Calculated properties

C$_5$H$_2$S$_4$ in P2$_1$2$_1$2$_1$, #19; r2SCAN+rVV10; m$_e$* 1.40 m_e
Ra$_2$AgIO$_6$ in Fm-3m, #225; r2SCAN + SOC; r²SCAN bandgap including SOC 0.84 eV
fcc lanthanum metal in Fm-3m, #225; DFT-PBEsol; V/N 33.6 Å³ per atom; vs experiment: volume 37.13 Å³/atom (diffraction)
Ba$_2$RuH$_6$ in Fm-3m, #225; DFT-r2SCAN; band-gap shift per unit pressure 16.1 meV/GPa; computed ∂E$_g$/∂(ln V) -0.72 eV; computed a$_V$ (lowest direct gap) -1.53 eV; B 44.6 GPa
AgPd$_3$S$_4$ in P4$_2$/m, #84; DFT-r2SCAN; lightness (L*) 70; a* 2; color parameter b* -1; chroma C* 2
Ta$_4$InC$_2$As in P-6m2, #187; DFT-r2SCAN; bare Drude plasma energy 4.52 eV; minimum unscreened plasma energy over polarizations 2.73 eV; lowest volume plasmon energy E$_p$ 21.00 eV; solar absorptivity of the opaque material 45 %; fraction of daylight transmitted by a 10-nm-thick film 24 %; spectral width of the indefinite-permittivity range 0.00 eV
MgGa$_6$Al$_5$Nb$_3$O$_{24}$ in Cm, #8; DFT-r2SCAN; high-frequency dielectric constant ε$_∞$ 4.10; wavenumber of the softest optical phonon 73 cm⁻¹; highest zone-centre vibrational frequency including the LO shift 886 cm⁻¹; largest principal refractive index 2.25; maximum principal-axis Born charge Z* for Nb 11.97 e
KCuAl2Cl8 in R-3; r2SCAN + SOC; energy separation of the spin-split valence bands 0.00 meV; linear spin-splitting coefficient for holes 0.00 eV Å; CB spin splitting 0.00 meV; linear spin-splitting coefficient of the conduction band 0.00 eV Å
ordered ZrTe$_{0.5}$Se$_{1.5}$ in Cc, #9; r2SCAN+rVV10; V/N 28.0 Å³ per atom
Hf5Mn4Al in P4/mmm; DFT-r2SCAN; ω$_p$ 2.63 eV; root-mean-square Fermi velocity 2.56 ×10⁵ m/s; resistivity–mean free path product (ρλ) 19.6 ×10⁻¹⁶ Ω m²; lowest plasma frequency ω$_p$ 0.95 eV; maximum Drude plasma frequency 3.15 eV; ρλ product along the best axis 13.9 ×10⁻¹⁶ Ω m²
Sb$_2$TeS$_2$ in R3m, #160, sulfur monovacancy, at (0, 0, 0.83) on Wyckoff site 3a, growth optimized to form this defect; r2SCAN+rVV10 with HSE06 band edges (remark: further charges may be stable); defect formation energy E^f for a mid-gap Fermi level 0.00 eV
Ba1 O8 Pu1 V2 in #12; r2SCAN+U; energy above the hull (EAH) 26 meV/atom; density ρ 4.94 g/cc
GeTaO$_4$ in C2/c, #15; DFT-r2SCAN; formation energy -2.43 eV/atom
(100)-oriented Sn$_2$OF$_2$ surface in C2/m, #12, outermost layer Sn, subsurface 2 F, from the bulk band edges; r2SCAN+rVV10; surface ionization potential 5.05 eV
LaSn$_2$Sb in P4/mmm, #123; DFT-r2SCAN; formation energy -0.60 eV/atom
Sr2NiN2 in I4/mmm; DFT-r2SCAN (remark: the magnetic order is undecided); maximum magnetic moment on an individual atom 1.06 μB; magnetization 0.00 T
K$_2$InTiCl$_6$ in P-1, #2; r2SCAN+U+rVV10 shifted to the HSE06 gap; RI at 589 nm (vibration direction 24° from b) 1.91; principal refractive index at 589 nm (32° from a) 1.94; principal refractive index at 589 nm (60° from a) 1.97
aluminium arsenide, magnesium interstitial migration, 2+ charge state; DFT-HSE06; migration energy E$_m$ for 3D transport 1.04 eV
Pt$_2$SiP$_6$ in P2$_1$/c, #14; DD-r2SCANH with spin-orbit coupling; computed band-gap energy 1.07 eV
Zn4P6ON12 in I-43m, interstitial O, in equilibrium with the phases into which the crystal would decompose; r2SCAN with HSE06 band edges; defect formation energy E^f for a mid-gap Fermi level 3.84 eV
BaSr$_2$SnN in P4/mmm, #123; r2SCAN+rVV10; formation energy -0.78 eV/atom
Ba$_2$Mn(PO$_4$)$_2$ in P2$_1$/c, #14; DFT-HSE06; computed band-gap energy 5.30 eV
La$_2$Cu$_4$Ga$_3$Ge in P-4m2, #115; DFT-r2SCAN; bulk modulus B$_0$ 94 GPa
V5Cr4Au in P4/mmm; r2SCAN + SOC; magnetocrystalline anisotropy constant -1.73 MJ/m³; E$_{MCA}$ -0.16 meV per magnetic atom
PbS (100)/Ag$_2$BaGeS$_4$ (001) junction; r2SCAN+rVV10; interfacial work of separation 0.39 J m-2; shortest interfacial contact distance 2.81 Å; interface dipole -0.34 eV
melt-quenched amorphous W$_{75}$Zr$_{25}$; DFT-r2SCAN (remark: a learned potential made the glass; some cells are partly ordered; this method failed its lab check); sum of electronic and vibrational thermal conductivities at 300 K 5.63 W m-1 K-1; electronic thermal conductivity at 300 K 5.07 W m-1 K-1; phononic thermal conductivity k$_{ph}$ at 300 K 0.55 W m-1 K-1
BaGd$_2$Te$_4$ in Pnma, #62, at T = 300 K; r2SCAN+rVV10; frequency at 50% cumulative lattice thermal conductivity for 100 nm grains 38 cm⁻¹; frequency at 90% cumulative lattice thermal conductivity for 100 nm grains 90 cm⁻¹
LaNCl3 in P-1; r2SCAN+rVV10; electron effective mass m$_e$* (15° off the b-axis) 2.8 m_e; effective mass of electrons along the crystallographic a axis 7.0 m_e
yttrium monotelluride in P-6m2, #187; r2SCAN+rVV10; DOS at E$_F$ 0.28 per eV per atom
La4Ge2Cl3 in P-3m1; rev-vdW-DF2; V/N 29.3 Å³ per atom
MnSnTe$_2$ in R-3m, #166; r2SCAN+rVV10; Mn root mean square displacement (1D RMSD) at 0 K 0.054 Å; Sn root mean square displacement (1D RMSD) at 0 K 0.045 Å; Te root mean square displacement (1D RMSD) at 0 K 0.041 Å
Ti3Co8ZnSi4 in Pm-3m; DFT-r2SCAN; maximum magnetic moment on an individual atom 0.95 μB; magnetization 0.38 T; magnitude of the spin polarisation P at the Fermi energy 100 %; energy advantage of parallel spin alignment over the best alternative arrangement 16 meV per magnetic atom